When cubic nickel orthosilicate [#227] (ε_[111] = -1%, uniaxial) is calculated with MVS, the magnetic moment is 0.57 μB per atom.
When tetragonal Ag₈Al [#139] is calculated with r2SCAN meta-GGA, the bulk modulus is 106 GPa.
When triclinic C₁₇H₁₅ClO₃S [#2] is calculated with r2SCAN+rVV10, the distance to the next valence band is 0.07 eV.
We ran r2SCAN meta-GGA on alpha-manganese arsenide and found that its magnetic moment is 1.83 μB per atom. When it is measured, the saturation moment per atom is 1.8 μB (polycrystal, 2 K, SQUID magnetometry).
When triclinic C₄H₈AgBF₄S₂ [#2] is calculated with r2SCAN+rVV10, the volume is 10.7 Å³ per atom.
We ran r2SCAN meta-GGA on orthorhombic YNi₃Zn₂ [#65] and found that its states at the Fermi level per eV per atom of its element (Y 4d) is 0.93, its states at the Fermi level per eV per atom of its element (Ni 3d) is 0.70 and its states at the Fermi level per eV per atom of its element (Zn 3d) is 0.022.
We ran r2SCAN+rVV10 on rhombohedral Ga₂BiAs [#160] and found that its states at the Fermi level per eV per atom of its element (Ga 4s) is 0.018, its states at the Fermi level per eV per atom of its element (Ga 4p) is 0.031, its states at the Fermi level per eV per atom of its element (Bi 6s) is 0.001, its states at the Fermi level per eV per atom of its element (Bi 6p) is 0.10, its states at the Fermi level per eV per atom of its element (As 4s) is 0.016 and its states at the Fermi level per eV per atom of its element (As 4p) is 0.037.
We ran r2SCAN+rVV10 with HSE06 band edges on R-3m Al4C3(0001) on R-3m KPrS2(0001) (remark: 4f levels left out) and found that its valence offset (film less substrate) is -0.50 eV and its conduction offset (film less substrate) is -1.43 eV.
We ran r2SCAN+rVV10 on trigonal KErSnBr₆ [#149] and found that its volume is 35.8 Å³ per atom.
We ran r2SCAN meta-GGA on cubic La₁₂Ru₆Sn [#204] and found that its interband ε2 (0.5 eV) is 52, its interband ε2 (0.75 eV) is 40, its interband ε2 (1 eV) is 35, its interband ε2 (1.25 eV) is 35, its interband ε2 (1.5 eV) is 33 and its interband ε2 (2 eV) is 23.
When C12H14O5S [P-1] is calculated with r2SCAN+rVV10, the electron mass (at 5° from b) is 4.2 m_e and the electron mass (at 20° from a) is 15 m_e.
When tetragonal GdTcSi [#129] is calculated with r2SCAN meta-GGA, the mean Bader basin volume (Gd) is 20.1 Å³, the mean Bader basin volume (Tc) is 19.1 Å³ and the mean Bader basin volume (Si) is 21.4 Å³.
When the point defect Zn_Ge (site 1 of 2) in α-germanium nitride (sublattice concentration 1/12) is calculated with r2SCAN+rVV10, the net spin moment of the cell is 2 μB and the largest spin moment on one atom is 0.522 μB.
When beta-sodium borohydride [#137] is calculated with r2SCAN+rVV10, the computed least direct gap is 6.79 eV.
We ran r2SCAN+rVV10 on tetragonal Cs₂AuBr [#123] and found that its distance to the next valence band is 1.33 eV.
When a hexagonal Cr₂AlC (0001)/hexagonal LaSeF (0001) junction is calculated with r2SCAN+rVV10, the shortest distance across is 2.34 Å and the interface dipole is -0.0179 eV.
When monoclinic Fr₂Rb₄I₅Br [#12] is calculated with DFT (PBEsol), the electron effective mass is 0.32 electron masses.
When monoclinic NaSeO₂F [#11] is calculated with r2SCAN meta-GGA, the computed smallest direct gap is 4.391 eV.
We ran HSE06 hybrid DFT on trigonal Pb₅CdSe₃Te₃ [#156] (-4.5% equibiaxial strain in (112̄0)) and found that its computed band gap is 0.66 eV.
When AgCuIrF6 [P42nm] is calculated with r2SCAN meta-GGA, the computed whole band gap of the insulating spin is 2.35 eV.
We ran HSE06 hybrid DFT on hexagonal Cd₄IrAuIn₂ [#187] and found that its computed band gap is 0.00 eV.
We ran r2SCAN meta-GGA on trigonal SrGeTeO₆ [#149] (remark: without LO-TO splitting) and found that its highest zone-center phonon is 715 cm⁻¹.
We ran r2SCAN meta-GGA on orthorhombic Ta₁₂Sn₃As [#47] and found that its resistivity times mean free path along worst axis is 15.8 ×10⁻¹⁶ Ω m².
We ran HSE06 + spin-orbit coupling on alpha-Mg3Bi2 [P-3m1] and found that its undoped conductivity over relaxation time (300 K) is 26 ×10¹⁸ per Ω m s, its undoped conductivity over relaxation time (600 K) is 29 ×10¹⁸ per Ω m s and its undoped conductivity over relaxation time (900 K) is 34 ×10¹⁸ per Ω m s.
When olivine-type CaYGaO₄ (at T = 300 K) is calculated with r2SCAN meta-GGA, the frequency below which heat is carried in 100 nm grains (50%) is 88 cm-1 and the frequency below which heat is carried in 100 nm grains (90%) is 195 cm-1.
We ran DFT (PBEsol) on Mn2FeSn [P4/mmm] (on the lattice of Mn2FeGe) and found that its density of states within about 0.2 eV of the Fermi level is 0.649 states/eV per atom, its mean Fermi velocity is 2.926 10⁵ m/s, its spin polarisation near the Fermi level is 23.20 %, its largest spin moment on one atom is 1.919 μB, its magnetocrystalline anisotropy (positive for an easy axis) is 0.048 meV/atom and its magnetocrystalline anisotropy per volume (positive for an easy axis) is 0.662 MJ/m³.
We ran r2SCAN+rVV10 with HSE06 band edges on a monoclinic Al₂Ge₂O₇ (111̄)/cubic AlP (110) junction and found that its valence offset (film less substrate) is -3.00 eV and its conduction offset (film less substrate) is 0.40 eV.
We ran EAM (force field) on cubic Ti₂MoCu [#225] (remark: without LO-TO splitting) and found that its highest zone-center phonon is 240 cm⁻¹.
When monoclinic Fr₄RbP₄ [#8] is calculated with r2SCAN+rVV10, the electron density of states mass is 1.3 m_e, the effective density of conduction states at 300 K is 3.5e+19 per cm³, the distance to the next conduction band of its spin is 0.48 eV, the hole mass is 1.6 m_e, the hole density of states mass is 3.5 m_e and the effective density of valence states at 300 K is 1.6e+20 per cm³.
When α-Mg2V2O7 [P21/c] (at 300 K) is calculated with r2SCAN meta-GGA, the frequency below which heat is carried (50%) is 74 cm-1 and the frequency below which heat is carried (90%) is 152 cm-1.
When tetragonal BaPdGa₃ [#107] is calculated with r2SCAN meta-GGA, the plasma frequency is 5.26 eV, the rms Fermi velocity is 7.39 ×10⁵ m/s, the resistivity times mean free path is 13.5 ×10⁻¹⁶ Ω m², the lowest plasma frequency is 4.30 eV, the highest plasma frequency is 5.67 eV and the resistivity times mean free path along best axis is 11.4 ×10⁻¹⁶ Ω m².
We ran r2SCAN meta-GGA on CaZnOS [Cmc21] and found that its refractive indices for light polarised (along a) is 2.166, its refractive indices for light polarised (along b) is 2.038 and its refractive indices for light polarised (along c) is 2.022.